Simulation summary

Q: What does HSE06 give for A15 Nb3Pb (Pm-3n)?
A: The formation energy per atom is -0.01 eV per atom.
In the lab, it shows a formation enthalpy of -41.6 kJ/mol (high-temperature direct synthesis calorimetry).

Q: What does r2SCAN+rVV10 give for the (100) face of Ir3Rh (I4/mmm) (7.6-Å-thick slab)?
A: The workfunction is 5.61 eV.

Task: estimate the r²SCAN result for Rh2GeAs (Pmn2_1).
Answer: ρλ figure of merit along the worst transport axis 61.4 ×10⁻¹⁶ Ω m²

Task: estimate the r²SCAN result for WIrNi4 (F-43m).
Answer: average DOS within approximately ±0.2 eV of the Fermi level 1.028 states/eV per atom

Task: estimate the r²SCAN result for Sr5Ga3 (I4/mcm).
Answer: V/N 35.4 A^3/atom

Task: estimate the r²SCAN result for Sc3NiAg (Fmmm).
Answer: ρλ figure of merit along the worst transport axis 26.2 ×10⁻¹⁶ Ω m²

Q: What does r²SCAN give for UNp2TaN4 (P2/m)?
A: The formation energy per atom is -1.50 eV per atom.

Q: What does r2SCAN+U give for Cu2NiAsO6 (C2/c)?
A: The total magnetic moment per atom is 0.00 Bohr magnetons per atom.

Task: estimate the G0W0@r2SCAN+U result for ZnVO3 (C2/c) (start: r²SCAN+U).
Answer: conduction band edge spin splitting (G0W0 on r2SCAN+U) 0.57 eV and energy separation between the spin-up and spin-down VBMs in one-shot GW starting from r2SCAN+U 2.40 eV

Task: estimate the HSE06 result for Nb2Se9 (P-1).
Answer: computed bandgap 1.48 eV

Task: estimate the r²SCAN result for La2Pt3Zn2 (Cmcm).
Answer: intraband plasma frequency 2.96 eV, √⟨v_F²⟩ 3.52 ×10⁵ m/s, ρλ 21.6 ×10⁻¹⁶ Ω m², lowest Drude plasma frequency 2.85 eV, Drude plasma energy (maximum over directions) 3.15 eV and best-axis ρλ 18.9 ×10⁻¹⁶ Ω m²

Task: estimate the PBEsol result for SrCu3O4 (Cmmm) (-1% uniaxial strain parallel to [010]) (remark: doubtful).
Answer: V/N 13.1 A^3/atom

Q: What does r²SCAN give for Ga5In3N8 (P3m1)?
A: The ρ is 6.472 g/cm3, the average nearest-neighbor distance is 1.985 angstrom, the a is 3.312 angstrom, the cell parameter along the c axis is 21.75 angstrom and the In-site bond length averaged over the 4 nearest neighbours is 2.111 angstrom.

Task: estimate the r2SCAN+rVV10 result for platinum diselenide (P-3m1).
Answer: exfoliation energy 21.9 meV/Å^2, E_exf 88 meV atom⁻¹ and ionization potential (IP) of the isolated layer 5.96 eV

Task: estimate the r²SCAN result for Ti3CTe3 (P2_1/m).
Answer: DOS at the Fermi level 0.37 per eV per atom

Task: estimate the HSE06 result for Rb3Li2I5 (Immm).
Answer: computed E_g (direct) 4.510 eV